Computed values

Task: estimate the PET-MAD-S 1.6 (machine-learned potential) result for Al3InSe4 (space group Pm-3m).
Answer: volume 21.3 Å3/atom

Task: estimate the DFT (r2SCAN) result for CaNiO2 (space group P4/mmm) (at 4 GPa).
Answer: volume 11.0 Å3/atom

Task: estimate the DFT-PBEsol result for Zr<sub>5</sub>C<sub>4</sub>O (space group R-3m, No. 166).
Answer: volume 12.6 Å3/atom

Task: estimate the DFT (r2SCAN) result for NdSeF (space group P4/nmm, No. 129).
Answer: volume 19.5 Å3/atom

Task: estimate the HSE06+D3 result for CdTeI (space group C2/m).
Answer: volume 34.9 Å3/atom

Q: What does DFT-PBEsol give for CaAg<sub>2</sub> (space group Imma, No. 74)?
A: The volume is 22.3 Å3/atom.
Experiment gives it a volume of 23.05 Å³/atom (diffraction).

Task: estimate the DFT (r2SCAN) result for HfW<sub>6</sub>O<sub>12</sub> (space group R-3, No. 148).
Answer: volume 12.4 Å3/atom

Q: What does DFT (r2SCAN) give for In<sub>6</sub>WO<sub>12</sub> (space group R-3, No. 148)?
A: The volume is 12.3 Å3/atom.
Experiment gives it a volume of 12.19 Å³/atom (diffraction).

Q: What does DFT (r2SCAN) give for AlNb<sub>4</sub>O<sub>10</sub> (space group P4<sub>2</sub>/mnm, No. 136)?
A: The volume is 11.2 Å3/atom.

Task: estimate the DFT (r2SCAN) result for BaYAu2 (space group P4/mmm).
Answer: volume 27.0 Å3/atom

Q: What does r²SCAN-L give for Zn2Sb2O7 (space group C2/m)?
A: The volume is 14.3 Å3/atom.

Q: What does HSE06+D3(BJ) give for VF<sub>5</sub> (space group Cc, No. 9) (P = 1.5 GPa)?
A: The volume is 13.4 Å3/atom.
In experiments on VF5 (Pnma) at ambient pressure, the volume is 14.16 Å³/atom (diffraction).

Q: What does DFT (r2SCAN) give for ZrNb<sub>3</sub>Mn<sub>8</sub> (space group Cm, No. 8)?
A: The volume is 15.2 Å3/atom.

Q: What does DFT (r2SCAN) give for Ca<sub>3</sub>Pd<sub>4</sub>Al<sub>7</sub> (space group C2/m, No. 12)?
A: The volume is 18.6 Å3/atom.

Task: estimate the PET-OMAD-S (machine-learned potential) result for Ti<sub>3</sub>Ru<sub>2</sub>Cu (space group I4/mmm, No. 139) (I4/mmm atomic arrangement with 67% mixed pairs).
Answer: volume 14.1 Å3/atom

Q: What does DFT (r2SCAN) give for Y<sub>4</sub>AgGa<sub>12</sub> (space group Im-3m, No. 229)?
A: The volume is 19.0 Å3/atom.